DFT results

According to r2SCAN with HSE06 band edges, a vacant sulfur site (Va_S) in GaCuTeS [Cc] (in the growth that favours it most) has a ΔH_f (E_F = E_VBM + E_g/2) of 1.70 eV.
At the r2SCAN level, Li2TlAsI6 [R-3] shows a static dielectric constant κ of 21.1.
According to r2SCAN, IrCuAl2 [Cmme] has an Ir 5d projected DOS at the Fermi level (states/eV per Ir atom) of 0.14, a Cu 3d projected DOS at the Fermi level (states/eV per Cu atom) of 0.008 and an Al 3p projected DOS at the Fermi level (states/eV per Al atom) of 0.050.
At the r2SCAN with spin–orbit coupling level, K2MgSnPo4 [I-42m] shows a spin-orbit-induced spin splitting in the valence band of 10 meV, a valence-band spin-splitting constant of 0.24 eV Å, a conduction band spin-splitting energy of 2 meV and a conduction-band spin-splitting coefficient α of 0.16 eV Å.
According to HSE06, LuWO4 [P2/c] has an ion-clamped dielectric constant of 4.60, a n of 2.15, a refractive index anisotropy (Δn) of 0.089, a reflectance in the transparent region below the gap of 0.133 and an electronic polarizability α_e of 9.21 Å³ per formula unit.
At the vdW-DF2 level, Sn₃CdCs₂Se₈ [P2₁2₁2₁] shows an atomic volume of 37.9 Å^3/atom. Measurements on Sn3CdCs2Se8 (P212121) find a volume of 33.44 Å³/atom (293 K, diffraction).
At the GW (G0W0 from r2SCAN) level, WMg₂CaN₄ [Pmn2₁] shows a computed electronic band gap of 4.70 eV.
According to HSE06, AlPdMg₅ [P4/mmm] (on the lattice of Mg5PdIn) has a density of states N(E) averaged over approximately E_F ± 0.2 eV of 0.307 states/eV per atom.
At the r2SCAN level, AlZn₂Pt₃Zr₃ [Amm2] shows a shortest Pt–Al distance of 2.50 Å, a shortest Pt–Zn distance of 2.63 Å and a shortest Zr–Pt distance of 2.80 Å.
According to DD-RSH-CAM, an antimony-on-aluminum antisite (Sb_Al) in wurtzite AlSb has a (+/2+) defect level below the bottom of the conduction band of 1.22 eV, a (0/+) defect level above the top of the valence band of 0.86 eV and a donor ionization energy (0/+) of 0.83 eV.
At the r2SCAN+rVV10 level, GaSbI [C2/m] shows a closest Ga–Ga contact distance of 2.43 Å, a shortest Ga–Sb distance of 2.66 Å and a shortest Ga–I distance of 2.76 Å.
At the r2SCAN with HSE06 band edges level, hydrogen at an interstitial site (Hᵢ) in Ba₂CaB₂O₆ [C2/m] (in the growth that favours it most) shows an E_f(q = +1, E_F = E_VBM) of -1.34 eV and an E_f(q = -1, E_F = E_VBM) of 5.65 eV.